| Formula | Symmetry | System | experimental value | Theory | Remark | Result |
|---|---|---|---|---|---|---|
| GeS | P4/nmm | (103) surface plane, outermost layer S, subsurface Ge and S, from the bulk band edges | GeS (orthorhombic (GeS-type, Pnma)): surface ionisation energy = 5.7 eV (photoemission) | r2SCAN+rVV10 | - | surface ionization energy 4.57 eV |
| La6RhSe3S2 | C2/m | - | - | r2SCAN+rVV10 | - | average partial charge on lanthanum by Bader partitioning 1.55 e; average partial charge on rhodium by Bader partitioning -1.85 e; average partial charge on selenium by Bader partitioning -1.44 e; average partial charge on sulfur by Bader partitioning -1.56 e |
| NaGeSbO5 | C2/c | - | volume = 12.40 Å³/atom (diffraction) | r2SCAN | - | cell volume per atom 12.3 Å3/atom |
| Rb3PmTb2Te6 | C2/m | - | - | r2SCAN+rVV10 | - | conduction-band density-of-states effective mass 1.3 m₀; effective DOS N_c (T = 300 K) 3.8e+19 per cm³; splitting between the lowest and second-lowest conduction bands 0.22 eV; effective hole mass 0.53 m₀; hole density-of-states effective mass 1.0 m₀; VB effective density of states at 300 K 2.7e+19 per cm³ |
| CaSb2S3O | Cm | - | - | DD-r2SCANH | - | calculated smallest valence-to-conduction band gap at the same k-point 2.572 eV |
| Mg5PdCu4 | P4/mmm | - | - | r2SCAN | - | mean Mg Bader volume 5.8 Å3; mean Pd Bader volume 26.6 Å3; mean Cu Bader volume 24.4 Å3 |
| melt-quenched amorphous Al20La20O60 | - | B_i, ⟨…⟩ over sites | - | HSE06 | this method missed its lab check; a learned potential made the glass | vertical level position in the gap measured from E_V, charge change +2 to +3 2.04 eV; E_c − E_vert(+2→+3) 3.23 eV; vertical level position in the gap measured from E_V, charge change +1 to +2 1.25 eV; E_c − E_vert(+1→+2) 4.01 eV |
| wurtzite InP | P63mc | -2.4% biaxial strain in the (11-20) plane, other dimensions held | InP (P63mc): band gap = 1.42 eV (nanostructure, 300 K, photoluminescence) | HSE06 | - | calculated smallest valence-to-conduction band gap at the same k-point 1.726 eV |
| SrRhBi3 | Pmn2_1 | - | - | r2SCAN+rVV10 | - | E_f -0.46 eV/atom |
| In2BP3O12 | P6_3/m | - | - | r2SCAN+rVV10 | - | E_f -2.35 eV/atom |
| delafossite AuAlO2 | R-3m | - | - | r2SCAN | - | density ρ 9.55 g/cm3; E_compound − E_competing phases 15 meV atom⁻¹; crystal binding energy relative to isolated atoms 5.26 eV/atom |
| Li4Ca3Si2N6 | C2/m | at 600 K | - | r2SCAN | - | phonon frequency at 50% of cumulative κ_lat (grain size 100 nm) 138 cm-1; phonon frequency at 90% of cumulative κ_lat (grain size 100 nm) 565 cm-1 |
| RbVO3 | Pbcm | at 300 K | - | r2SCAN | - | volumetric heat capacity at constant volume 1.86 MJ/(m³ K) |
| Ta4FeSi | P4/mcc | - | - | r2SCAN | - | D(E_F) 0.69 per eV per atom |
| K2CaPaSe4 | P2/m | - | - | r2SCAN+rVV10 | - | per-atom electron population of the occupied K(3p) states 6.0; band center ε_3p − E_VBM of occupied K states -14.48 eV; per-atom electron population of the occupied Pa(6d) states 2.4; per-atom electron population of the occupied Pa(5f) states 1.8; band center ε_5f − E_VBM of occupied Pa states -0.98 eV; per-atom electron population of the occupied Se(4p) states 4.9 |
| Y2ScN3 | P-3m1 | - | - | r2SCAN | - | phonon free energy F_ph(50 K) 59 meV atom⁻¹; phonon free energy F_ph(100 K) 58 meV atom⁻¹; phonon free energy F_ph(200 K) 49 meV atom⁻¹; phonon free energy F_ph(298 K) 33 meV atom⁻¹; phonon free energy F_ph(600 K) -55 meV atom⁻¹; phonon free energy F_ph(1000 K) -228 meV atom⁻¹ |
| NiPt | P4/nmm | - | - | r2SCAN | - | unscreened Drude plasma frequency ħω_p 6.71 eV; minimum unscreened plasma energy over polarizations 5.80 eV; lowest plasmon frequency 22.38 eV; −ε_1/ε_2 at 633 nm 0.90; solar absorptance α_s (opaque) 25 %; T_lum (film thickness 10 nm) 22 % |
| ZrPd5Zn | P4/mmm | - | - | r2SCAN | - | D(E_F) 0.36 per eV per atom |
| wurtz-stannite Ag2CdSiS4 | - | In_Cd | - | r2SCAN with HSE06 band edges | - | number of unpaired spins in charge state +1 0.00; number of unpaired spins in charge state 0 1; number of unpaired spins in charge state -1 0.00 |
| ScHfTi | Cmcm | - | - | r2SCAN | - | spectral position of the reflectivity minimum 700 nm; reflectivity at the dip wavelength 52 % |
| NaBa3Ru2O9 | P6_3/mmc | Sb_Ru, 1 out of 4 | - | PBEsol+DMFT | not the ground state | largest paramagnetic-state d-shell local moment at long times 1.893 Bohr magnetons; maximum short-time (τ = 0) d-shell moment 2.352 Bohr magnetons |
| MgMnPt4Ga2 | C2/m | - | - | r2SCAN | - | mean Mg Bader volume 4.9 Å3; mean Mn Bader volume 9.8 Å3; mean Pt Bader volume 20.4 Å3; mean Ga Bader volume 11.4 Å3 |
| Ni2AgCu2Al5 | C2/m | under biaxial strain of +2.4% in the (010) plane, other dimensions fixed | - | SevenNet-0 (machine-learned potential) | - | ΔE vs. the undeformed cell 11.03 meV atom⁻¹; mean in-plane normal stress in the tension-positive convention 4.826 GPa |
| body-centered cubic Th | - | - | - | r2SCAN | - | E_f 0.16 eV/atom |